RhI3 (space group R-3)
functional: r²SCAN+SOC
electronic band gap at the r2SCAN+SOC level: 1.05 eV
expt.: RhI3 (C2/m): optical gap 1.2 eV (powder)

CuRb2Cl5 (space group I4mm)
functional: r²SCAN+SOC
electronic band gap at the r2SCAN+SOC level: 0.44 eV

Sr2CaAl2As4 (space group C2/m)
functional: r²SCAN+SOC
electronic band gap at the r2SCAN+SOC level: 0.55 eV

LiRbSi2O5 (space group P21)
functional: r²SCAN+SOC
electronic band gap at the r2SCAN+SOC level: 5.53 eV

TlLi2SbBr6 (space group R-3)
functional: r²SCAN+SOC
electronic band gap at the r2SCAN+SOC level: 2.24 eV

C14H18Br4GeN2 (space group C2/m)
functional: r²SCAN+SOC
electronic band gap at the r2SCAN+SOC level: 2.15 eV

VNaO2F2 (space group P21)
functional: r²SCAN+SOC
electronic band gap at the r2SCAN+SOC level: 2.62 eV

AuCsBr6 (space group P-1)
functional: r²SCAN+SOC
electronic band gap at the r2SCAN+SOC level: 1.32 eV

RbMgPO4·6H2O (space group Pmn21)
functional: r²SCAN+SOC
electronic band gap at the r2SCAN+SOC level: 5.53 eV

C13H9N3O6S2 (space group P-1)
functional: r²SCAN+SOC
electronic band gap at the r2SCAN+SOC level: 1.63 eV

LaBS3 (space group Pna21)
functional: r²SCAN+SOC
electronic band gap at the r2SCAN+SOC level: 2.77 eV
expt.: band gap 2.9 eV (powder, diffuse reflectance)

Cs6OS2 (space group P21/c)
functional: r²SCAN+SOC
electronic band gap at the r2SCAN+SOC level: 2.53 eV

Zr2Lu2O7 (space group C2/m)
functional: r²SCAN+SOC
electronic band gap at the r2SCAN+SOC level: 4.53 eV

LiCaTa2O6F (space group Imma)
functional: r²SCAN+SOC
electronic band gap at the r2SCAN+SOC level: 4.18 eV